Reported measurements

compound, source, cell volume
"Th3Co3Sb4 (I-43d, Z = 4, diffraction)", experimental, "877 Å³, or 21.93 Å³ per atom"
"Ge3N4 (α, P31c, 28 atoms per cell)", experimental, "346.1 Å³, or 12.36 Å³ per atom"
"MnSb (NiAs type, P63/mmc, Z = 2, composition may deviate from nominal)", experimental, "84.97 Å³, or 21.24 Å³ per atom"
"NH10SnC3Br3 (P21, 36 atoms per cell, diffraction)", experimental, "518.8 Å³, or 14.41 Å³ per atom"